Laboratory data

Tl2Hg2PdCl8 (C2/m, 26 atoms per cell, diffraction) | lab-measured | unit cell volume 703.2 Å³
KH (rock salt, Fm-3m, 8 atoms per cell) | lab-measured | unit cell volume 186.3 Å³
Al2O3 (R-3c, hexagonal axes, 30 atoms per cell, diffraction) | lab-measured | unit cell volume 254.4 Å³
ThSeO (P4/nmm, 6 atoms per cell, diffraction) | lab-measured | unit cell volume 114.6 Å³